Simulation summary

crystal, symmetry, method, result, experimental value
CsW3Br3Cl4, R3, an optimally tuned hybrid with spin-orbit coupling, theoretical band gap 4.50 eV, -
TiO2(100) (P42/mnm) deposited on PbSe(100) (Fm-3m), -, r2SCAN+rVV10 with HSE06 band edges, valence offset (film less substrate) -3.07 eV, -
Li4WO5, P-1, r2SCAN + spin-orbit coupling, r2SCAN gap with the coupling 3.91 eV, "optical gap = 4.12 eV (powder, absorption onset in UV-Vis diffuse reflectance)"
monoclinic intermetallic Ca3ZnIn3, "C2/m, #12", DFT (r2SCAN), mean Bader basin volume (Ca) 16.4 Å³; mean Bader basin volume (Zn) 25.0 Å³; mean Bader basin volume (In) 40.6 Å³, -